CuScZrSe4 (Imma) by r2SCAN + SOC (remark: The undoped crystal's own electrons and holes change the coefficient by 10 μV/K or more up to 10¹⁹ per cm³ at 300 K, up to 10²⁰ at 600 K and up to 10²⁰ at 900 K, and the second set's often at heavier doping and lower temperature too. Those values, of which some even have their sign reversed, hang on the overlap, and on giving electrons and holes the same relaxation time. r2SCAN can close a real gap. HSE06 gives these bands a gap of 0.31 eV) → intrinsic electrical conductivity divided by the relaxation time at 300 K 1.5 ×10¹⁸ per Ω m s, intrinsic electrical conductivity divided by the relaxation time at 600 K 3.3 ×10¹⁸ per Ω m s, intrinsic electrical conductivity divided by the relaxation time at 900 K 5.7 ×10¹⁸ per Ω m s
Cd3SeS2 (Fdd2), In_Cd defect, Wyckoff position 16b at (0.01, 0.08, 0.5), most favourable chemical potential limit for the defect by r2SCAN+rVV10 with HSE06 band edges → formation energy (charge +1, Fermi level at VBM) -1.50 eV, formation energy (charge 0, Fermi level at VBM) 0.37 eV
PbIF (P4/nmm), holes by HSE06 + SOC → thermopower S with 1e+18 carriers/cm³ at 300 K 499 μV K⁻¹, thermopower S with 1e+19 carriers/cm³ at 300 K 305 μV K⁻¹, thermopower S with 1e+20 carriers/cm³ at 300 K 147 μV K⁻¹, thermopower S with 1e+21 carriers/cm³ at 300 K 94 μV K⁻¹
CuGa5S8 (P-42m), absolute temperature 600 K by DFT (r2SCAN) → wavenumber below which modes carry 50% of the heat in a polycrystal with 100 nm grains 56 cm^-1, wavenumber below which modes carry 90% of the heat in a polycrystal with 100 nm grains 115 cm^-1
Cs2NaMnF6 (I4/mmm) by r2SCAN + SOC → MAE per unit volume 0.69 MJ/m³, E_MAE 0.72 meV per magnetic atom, anisotropy field 6.2 T, hardness parameter κ 3.33, theoretical (BH)_max 16 kJ/m³, spin part of the magnetisation 0.28 T
NaLi2Tl3Br6 (C2/m) by r2SCAN+rVV10 shifted to the HSE06 gap → absorption threshold for vertical transitions at α = 1 μm⁻¹ 4.02 eV, calculated absorption threshold measured from the band-gap energy 1.01 eV, absorption threshold for vertical transitions at α = 10 μm⁻¹ 4.27 eV, optical absorption coefficient for vertical transitions at a wavelength of 589 nm 0.00 per μm, ideal solar cell efficiency η (thickness L = 0.5 μm, direct absorption) 0.2 %
CoP4 (P21/c) by DFT (r2SCAN) → maximum ρλ over the transport axes 409 ×10⁻¹⁶ Ω m²
MnSc2TeO8 (Cmmm) by hybrid DFT (HSE06) → size of the largest magnetic moment inside any manganese atomic sphere 2.66 Bohr magnetons
Al2SiTe (I-42d), [001], [100] shear strain component = +1.5% by PET-OMat-S (machine-learned potential) (remark: without LO-TO splitting) → highest-frequency Γ mode without LO–TO splitting 457 cm^-1
Cu2HgO4 (I4_1/a) by DFT (r2SCAN) → effective mass of electrons 1.40 m₀
Ti2Co3 (I4/mmm) by DFT (r2SCAN) → reflectance at 450 nm 53 %, reflectance at 550 nm 50 %, reflectance at 633 nm 50 %, reflectance at 650 nm 49 %
LiMg3Rh2 (P-3m1) by DFT (r2SCAN) → net magnetization 0.00 μ_B/atom
Ba2Fe(BO3)2 (P-1) by r2SCAN+U and HSE06 → high-frequency dielectric constant 3.34, phonon contribution to the static permittivity 8.32, real part of the refractive index 1.83, refractive index anisotropy (Δn) 0.110, reflectivity below the band gap 0.086, electronic polarisability 14.8 Å³ per formula unit
LaInCaTe3 (Cmcm) by BEEF-vdW → effective mass of electrons 0.40 m₀
Hf10RuSb5 (I422) by DFT (r2SCAN) → average volume of hafnium atoms by Bader partitioning 17.1 Å^3, average volume of ruthenium atoms by Bader partitioning 24.1 Å^3, average volume of antimony atoms by Bader partitioning 28.3 Å^3
Te2S5 (P-1) by r2SCAN+rVV10 → net magnetization 0.00 μ_B/atom
Zn(0001) on a SiO2(100) (rutile type) substrate by r2SCAN+rVV10 (remark: this method failed a lab check: a work of adhesion's change between two substrates) → work of interfacial separation per unit area 0.30 J m⁻², min(W_sep, 2γ_metal) 0.30 J m⁻², wetting angle θ 119 °
Pb3Cd2S5 (I4/mmm) by DFT (PBEsol) → min. optical phonon freq. at Γ (imag. as negative) -61.71 cm^-1
lanthanum indate (LaInO3) (P2_1/m) by r2SCAN shifted to the HSE06 gap → refractive index at 589 nm at 24° to the c axis 1.94, RI at 589 nm (along b) 1.98, n (λ = 589 nm, E at 39° to a) 2.03
C12H12GdNaO12 (C222_1) by r2SCAN+rVV10 → occupation n_5d per Gd atom 1.2, band center ε_5d − E_VBM of occupied Gd states -4.07 eV, occupation n_4f per Gd atom 7.1, band center ε_4f − E_VBM of occupied Gd states -2.66 eV, occupation n_1s per H atom 0.5, band center ε_1s − E_VBM of occupied H states -5.87 eV
CdInPS (R3m), In 3d5/2 core level by hybrid DFT (HSE06) → electron binding energy with the valence band edge Ev taken as zero 440.99 eV
(001) SrRu2As2 surface (I4/mmm), slab: large by RPBE → H adsorption energy (RPBE) 0.38 eV
C28H24N2O4S4 (P-1), at 1 GPa by rVV10 (remark: doubtful: the cell isn't fully relaxed) → volume per atom 9.5 Å3/atom [expt.: C28H24N2O4S4 (P-1) at ambient pressure: volume = 10.78 Å³/atom (296 K, diffraction)]
Ni2Si deposited on Si(110), with segregated Au by DFT (r2SCAN) → interface energy per unit area 0.93 J m⁻²